DFT results

r²SCAN predicts that TaBa2RbO5 (space group #71) (-1.6% biaxial strain in the (010) plane) has a volume of 17.4 Å³/atom.
HISS gives YSi2 (space group P6/mmm) (+3.6% uniaxial strain along [1-100]) (remark: doubtful) an energy relative to the unstrained cell of -11.10 meV/atom.
PBE0 predicts that RuYKH6 (space group #216) has a lowest optical phonon at the zone centre (negative if imaginary) of 114.1 cm⁻¹.
r²SCAN predicts that CaY4S7 (space group Cm) has a field gradient Vzz (Ca) of -0.26 ×10²¹ V/m², a field gradient's asymmetry (Ca) of 0.36, a quadrupole coupling size (Ca) of 0.252 MHz and a highest NQR line (Ca) of 0.053 MHz.
r²SCAN gives Pb2Cd3Se4Te (space group #160) a density of 5.830 g/cm³, a mean distance to the nearest neighbour of 2.762 Å, a lattice constant a of 4.449 Å, a lattice constant c of 59.58 Å and a mean distance from the Pb site to its 4 nearest neighbours of 2.989 Å.
HSE gives cesium lithium sulfate (space group #62) an electronic permittivity of 2.29, a refractive index of 1.51, a birefringence of 0.005, a reflectance below the gap of 0.042 and an electronic polarisability of 8.13 Å³ per formula unit.
r2SCAN+U+rVV10 predicts that CuMnCl5 (space group C2/c) has a volume of 22.6 Å³/atom.
r²SCAN predicts that Ni2Y8S (space group #12) has a bulk modulus of 52 GPa.
r²SCAN predicts that HfZnSi (space group Pnma) has a resistivity times mean free path along worst axis of 45.2 ×10⁻¹⁶ Ω m².
r2SCAN with spin–orbit coupling gives CsRbZn2Sb2 (space group P-3m1) a valence spin splitting of 0.00 meV, a valence spin splitting coefficient α of 0.00 eV Å, a conduction spin splitting of 0.00 meV and a conduction spin splitting coefficient α of 0.00 eV Å.
r²SCAN gives Sn substituting for Ga next to Ca substituting for Ga in hexagonal gallium nitride a binding energy (positive if they attract) (Ca_Ga(0) + Sn_Ga(+1) → Ca_Ga–Sn_Ga(+1)) of 0.18 eV and a binding energy (positive if they attract) (Ca_Ga(-1) + Sn_Ga(+1) → Ca_Ga–Sn_Ga(0)) of 0.43 eV.
When Nb2Sn2O7 (Fd-3m) is measured, the band gap is 2.3 eV (powder, diffuse reflectance absorption edge). GW (G0W0 from r2SCAN) predicts that Nb2Sn2O7 (space group #12) has a calculated band gap of 3.11 eV.
r2SCAN+U gives Fe2YbO4 (space group #12) a formation energy of -2.27 eV/atom.
r²SCAN predicts that ordered Hf0.5Zr0.5As (space group #186) has a calculated band gap with spin-orbit coupling of 0.00 eV.
r2SCAN+rVV10 with HSE06 band edges predicts that Mg substituting for Bi in BiHSe2O6 (space group #9) (in the growth that favours it most) (remark: further charges may be stable) has a formation energy with Fermi level in mid gap of 0.44 eV.
HSE06+D3 predicts that KInTe2O6 (space group #62) has a calculated band gap of 3.96 eV.
r²SCAN predicts that Ce4N2Se3 (space group #15) (at 300 K) has a lattice thermal conductivity of 2.3 W/(m K), an isotopically pure lattice thermal conductivity of 2.3 W/(m K), a lattice thermal conductivity in 100 nm grains of 1.6 W/(m K), a lattice thermal diffusivity of 1.4 mm²/s, an isochoric heat capacity of 1.58 MJ/(m³ K) and a heat capacity weighted anharmonic linewidth percent of frequency of 1.2.
GGA-PBEsol gives LaSi2 (space group I41/amd) (on the lattice of YSi2) a lowest optical phonon at the zone centre (negative if imaginary) of 126.8 cm⁻¹.
r²SCAN predicts that Ir3RuSc2Si4 (space group #115) has a nearest neighbours (Ir–Si) of 2.32 Å, a nearest neighbours (Ru–Si) of 2.37 Å and a nearest neighbours (Sc–Si) of 3.10 Å.
r²SCAN predicts that Sn3Pd5Sr (space group #63) has an electrons per atom (filled shells, Pd 4d) of 9.4, a band centre from the Fermi level (filled shells, Pd 4d) of -3.12 eV, an electrons per atom (filled shells, Sn 5s) of 1.5, a band centre from the Fermi level (filled shells, Sn 5s) of -7.76 eV, an electrons per atom (filled shells, Sn 5p) of 2.8 and a band centre from the Fermi level (filled shells, Sn 5p) of -3.15 eV.
r2SCAN+rVV10 gives Nb3B2 (space group P4/mbm) a formation energy of -0.73 eV/atom.
r2SCAN shifted to the HSE06 gap with spin–orbit coupling gives BiCaNaBr6 (space group #163) a refractive index at 589 nm (across c) of 2.16 and a refractive index at 589 nm (along c) of 2.13.
HSE06 with spin-orbit coupling where it matters, averaged at 300 K, over all directions predicts that germanium disulfide (space group #122) has a mean hole mass in HSE06 of 0.99 mₑ.
r²SCAN gives CdSb2O6 (space group #162) an electrons per atom (filled shells, Cd 4d) of 10, a band centre from the valence band top (filled shells, Cd 4d) of -5.56 eV, an electrons per atom (filled shells, Sb 5s) of 0.7, a band centre from the valence band top (filled shells, Sb 5s) of -7.65 eV, an electrons per atom (filled shells, Sb 5p) of 1.1 and a band centre from the valence band top (filled shells, Sb 5p) of -4.09 eV.